{"compound": "hexagonal close-packed Sn", "experiment": "Sn (I41/amd): volume 27.06 Å³/atom (298 K, diffraction)", "method": "WC", "cell volume per atom [Å³ per atom]": 26.4}
{"compound": "BaV10O17", "space_group": "#15", "method": "r²SCAN+U", "cell volume per atom [Å³ per atom]": 10.8}
{"compound": "BaSrMnSe3", "space_group": "Pnma", "method": "r²SCAN+rVV10", "cell volume per atom [Å³ per atom]": 28.4}
{"compound": "V5MnCo4", "space_group": "#123", "method": "GGA-PBEsol", "cell volume per atom [Å³ per atom]": 11.6}
{"compound": "Hf2BTe", "space_group": "#194", "method": "r²SCAN", "cell volume per atom [Å³ per atom]": 18.7}
{"compound": "BiAlGeO5", "space_group": "#15", "method": "r²SCAN", "cell volume per atom [Å³ per atom]": 11.8}
{"compound": "Y3MgRh4", "space_group": "R-3m", "method": "r²SCAN", "cell volume per atom [Å³ per atom]": 18.7}
{"compound": "TiFe4Zn", "space_group": "F-43m", "system": "-0.8% biaxial strain in the (110) plane", "method": "GGA-PBEsol", "remark": "doubtful", "cell volume per atom [Å³ per atom]": 11.8}